Computed values

Calculations on La3PtSe2 (space group Immm, #71) with r²SCAN+rVV10 yield a real part of the relative permittivity at 633 nm of 2.5 and an imaginary part of the relative permittivity at 633 nm of 5.1.
With r2SCAN, we obtain for CaAgZn (space group Ima2, #46) a DOS at EF of 0.53 per eV per atom.
Calculations on a neutral Ag vacancy in Na2Tl5Ag3Mg2Hg2S14 (space group C222) (Ag-rich) with r2SCAN yield a defect formation energy of 1.5 eV.
With PBEsol, we obtain for La2Ni3Si2 (space group C2/m, #12) a cell volume per atom of 17 Å³/atom. In the lab, La2Ni3Si2 (P21/c) shows a volume of 18.65 Å³/atom (293 K, diffraction).